Cu7Si (space group P-6m2) by r2SCAN+rVV10 -> bulk modulus B 174 GPa
Mn2GeS4 (space group Fd-3m), neutral Ge on the Mn site, 28-atom simulation cell by DFT-PBEsol -> electronic density of states near the Fermi level (within about 0.4 eV) 0.670 states/eV per atom, DOS spin polarization near EF -41.43 %, total spin moment per cell 11.56 μ_B, maximum site-projected spin moment 1.930 μ_B
Pt4PdNi (space group P4/mmm) by DFT-r2SCAN -> saturation magnetisation μ_0M_s 0.35 T, electron spin polarisation at εF -36 %
SmKGeSe4 (space group P21) by DFT-r2SCAN -> atomic volume 29.5 A^3/atom; vs expt.: volume 28.80 Å³/atom (298 K, diffraction)
Sr3V2O8 (space group R-3m), -0.75% uniaxial strain along [1-100] by DFT-r2SCAN -> calculated minimum direct band gap 4.202 eV; vs expt.: unstrained Sr3V2O8 (R-3m): band gap 3.45 eV (powder, 295 K, UV-visible diffuse reflectance)
Ga2InI3 (space group I4/mmm) by r2SCAN+rVV10 -> calculated electronic band gap 1.10 eV
Cd2HgSe2S (space group Cmc21) by r2SCAN with spin–orbit coupling (remark: The undoped crystal's own electrons and holes change the coefficient by 10 μV/K or more up to 10¹⁸ per cm³ at 600 K and up to 10¹⁹ at 900 K, and the second set's often at heavier doping and lower temperature too. Those values, of which some even have their sign reversed, hang on the gap, and on giving electrons and holes the same relaxation time. r2SCAN usually makes a gap too narrow. HSE06 gives these bands a gap of 1.11 eV) -> undoped electrical conductivity over relaxation time along the a axis at 600 K 0.0075 ×10¹⁸ per Ω m s, undoped electrical conductivity over relaxation time along the a axis at 900 K 0.11 ×10¹⁸ per Ω m s, intrinsic electrical conductivity in the b direction divided by the relaxation time at 600 K 0.0079 ×10¹⁸ per Ω m s, intrinsic electrical conductivity in the b direction divided by the relaxation time at 900 K 0.11 ×10¹⁸ per Ω m s, undoped electrical conductivity over relaxation time along the c axis at 600 K 0.0084 ×10¹⁸ per Ω m s, undoped electrical conductivity over relaxation time along the c axis at 900 K 0.12 ×10¹⁸ per Ω m s
C11H11NO4S (space group P-1) by r2SCAN+rVV10 -> ⟨q_Bader⟩(C) 0.18 e, ⟨q_Bader⟩(H) 0.13 e, ⟨q_Bader⟩(O) -1.29 e, ⟨q_Bader⟩(N) -1.39 e, ⟨q_Bader⟩(S) 3.19 e